Simulation summary

## ThCmO4 in I41/amd
r2SCAN results
splitting between the top valence band and the next same-spin band: 0.00 eV

## Cs3Pr2TmS6 in C2/m
r2SCAN+rVV10 results
electron density-of-states effective mass: 1.2 mₑ
CB effective density of states at 300 K: 3.2e+19 cm^-3
E_CB2 − E_CB1: 0.50 eV
m_h*: 1.1 mₑ
hole DOS mass m_dh: 2.0 mₑ
valence-band effective DOS at 300 K: 6.8e+19 cm^-3

## SrAl2Te2Se2 in Cccm, temperature: 300 K
r2SCAN+rVV10 results
median speed of heat-carrying phonons along the lowest-κ direction: 1.7 km s⁻¹
median relaxation time τ of the heat carriers in the most thermally resistive direction: 8.0 ps

## ScPt2Pb in Fm-3m
HSE06 results
mean density of states in a window of roughly ±0.2 eV centred on E_F: 0.400 states/eV per atom
mean Fermi velocity ⟨v_F⟩: 8.448 10⁵ m/s
Voigt–Reuss–Hill shear modulus: 14.33 GPa
aggregate Young's modulus Y (VRH): 41.51 GPa
C11: 134.4 GPa
C12: 132.8 GPa

## NiCuSb2 in P-3m1
r2SCAN results
volume: 18.3 Å^3/atom
experimental value: volume = 18.26 Å³/atom (diffraction)

## Ta2Nb7 in C2/m
r2SCAN results
single-crystal elastic constant C46: 16.2 GPa

## La2Zr3Zn2 in R3m
r2SCAN results
3d orbital population per Zn atom (occupied states): 9.9
Zn 3d-band center vs. E_F (occupied states): -7.18 eV

## Ti2CoZn in P4/mmm
vdW-DF results
mean density of states in a window of roughly ±0.2 eV centred on E_F: 0.945 states/eV per atom
mean Fermi velocity ⟨v_F⟩: 2.516 10⁵ m/s

## Ti2Pd2Ag2InAl in P-4m2
r2SCAN results
average Bader charge of Ti: 1.42 e
average Bader charge of Pd: -1.40 e
average Bader charge of Ag: -0.81 e
average Bader charge of In: 0.16 e
average Bader charge of Al: 1.41 e

## Cs2HgSBr6 in I4/mmm
r2SCAN + spin-orbit coupling results
VB spin splitting: 0.00 meV
linear-in-k valence-band spin-splitting parameter: 0.00 eV Å
conduction-band spin splitting: 0.00 meV
conduction-band spin-splitting coefficient α: 0.00 eV Å

## Ga4SnSb2Te in I-42m, temperature: 900, carriers: electrons, doping: 19
r2SCAN results
polar optical phonon (POP) fraction of intrinsic electron scattering at 900 K: 71 %
polar optical phonon scattering rate of electrons in the pure crystal at 900 K: 14.3 per ps
electron DP constant: 8.0 eV
electronic dielectric constant supplied to AMSET: 16.1
static dielectric constant used in AMSET: 18.1

## CaBi2O4 in C2/m, (100) surface plane
r2SCAN results
surface ionization energy: 4.76 eV

## orthorhombic CaGeO3 perovskite, ε_biax = -1.5% in the (100) plane
r2SCAN results
remark: without LO-TO splitting
maximum zone-center phonon frequency (no LO-TO splitting): 817 cm^-1

## Sr3C in Cmme, at 0.5 GPa
r2SCAN results
volume: 35.6 Å^3/atom

## Sc3AlO in Pm-3m
HSE06 results
theoretical band gap: 0.00 eV

## CaZrO in P3m1
r2SCAN results
density: 4.76 g/cc
ΔE vs. competing phases: 27 meV atom⁻¹
cohesion energy: 5.66 eV atom⁻¹
DOS at the Fermi level: 0.25 per eV per atom